Computed values

monoclinic Sb4O5Cl2 (P2_1/c) was studied in HSE06, where its calculated electronic band gap equals 3.52 eV. Experimentally, Sb4O5Cl2 (P21/c) has a band gap of 3.37 eV (monoclinic, powder, UV-vis diffuse reflectance).
Within PBEsol+DMFT, the (10-10) hexagonal Ga2VZr6 surface (P-62m) (6.5-Å-thick slab) is found to have a calculated electronic band gap of 0.00 eV.
Within HISS, the (110) surface of SrMg4 (I4/m) (5.1 Å film) is found to have a calculated electronic band gap of 0.00 eV.
monoclinic Ta4Ti2C3S3 (C2/c) was studied in HSE06, where its calculated electronic band gap equals 0.00 eV.
Within r2SCAN+rVV10, Ba4MnAs4 (P42/nmc) is found to have a calculated electronic band gap of 0.00 eV.
Within r2SCAN+rVV10, orthorhombic TiCuCsSeS2 (Cmc2_1) is found to have a calculated electronic band gap of 0.80 eV.
monoclinic SnCr5S8 (Cm) was studied in HSE06, where its calculated electronic band gap equals 0.00 eV.
Within HSE06, orthorhombic KP (P2_12_12_1) is found to have a calculated electronic band gap of 1.76 eV.
scheelite-type LuVO4 (I41/a) was studied in TASK, where its calculated electronic band gap equals 3.28 eV. As measured, LuVO4 (I41/amd) has a band gap of 3.87 eV (luminescence excitation spectra).
trigonal Ag2RbFrTe2 (P-3m1) was studied in HSE06, where its calculated electronic band gap equals 1.20 eV.
Within HSE06, monoclinic C26H26F2O2Ti (C2) is found to have a calculated electronic band gap of 3.75 eV.
NaY2AgSe4 (P2/m) (-3% uniaxial strain along [010], other dimensions held) was studied in HSE06, where its calculated electronic band gap equals 2.25 eV.